Holmium's ionization energy is 6.02 eV. In the gas phase, erbium has an ionization energy of 6.11 eV as a free atom. The ionization energy of the thulium atom is 6.18 eV. Ytterbium's ionization energy is 6.25 eV. The ionization energy of the lutetium atom is 5.43 eV. Hafnium's ionization energy is 6.83 eV.